Laboratory data

compound	unit-cell volume (experimental) [Å³]
GdFeO3 (Pnma, 20 atoms per cell, 295 K, powder XRD)	229.8
ThTl (Pbcm, Z = 12, diffraction)	701.1
NdGa3Cu (I4mm, Z = 2, 200 K, diffraction)	182.9
NaY(WO4)2 (alloy, I-4, 24 atoms per cell, X-ray diffraction)	305
TmOI (PbFCl type, P4/nmm, Z = 2, X-ray powder diffraction)	138.5
Rb2PbO3 (Pnma, 24 atoms per cell, diffraction)	483.7
Ti (omega, P6/mmm, 3 atoms per cell, polycrystal, metastable phase retained after 11 GPa shock, high purity, neutron diffraction)	52.21
ZrPt (Pm-3m, 2 atoms per cell, diffraction)	36.26
NaCrO2 (O3-type layered, R-3m, hexagonal axes, Z = 3, 300 K, hexagonal setting, synchrotron powder XRD)	122.2
C3HONCl (P-1, Z = 4, 173 K, diffraction)	375.8
Hg2IO (C2/c, 32 atoms per cell, diffraction)	806.6
Na(NH4)2Rh(NO2)6 (K3Co(NO2)6 type, Fm-3, 120 atoms per cell)	1164